Simulation summary

Calculations on neutral antisite Ga on the Al sublattice (Ga_Al) (next to 1 As and 3 Sb) in GaAl2As2Sb (P3m1, #156) (simulation box of 24 atoms) with DFT-HSE06 yield a computed maximum gap around the Fermi energy of 0.633 eV and a computed energy of the lowest unoccupied state relative to the highest occupied state of 0.633 eV.
Calculations on NaNbTe2 (P63/mmc, #194) with r²SCAN+rVV10 with independent particles and G0W0's gap, at long wavelengths yield an IPA birefringence Δn(0) in the static limit of 0.845 and a static refractive index in the independent-particle approximation of 3.64.
Calculations on KEuS2 (R-3m, #166) with r²SCAN+rVV10 yield a volume per atom of 26.9 Å^3/atom. In experiments on KEuS2 (R-3m), the volume is 26.45 Å³/atom (302 K, diffraction).
Calculations on AlBN2 (R3m, #160) ((0001) biaxial strain, ε = -0.8%) with optB88-vdW yield a computed direct band gap of 4.216 eV.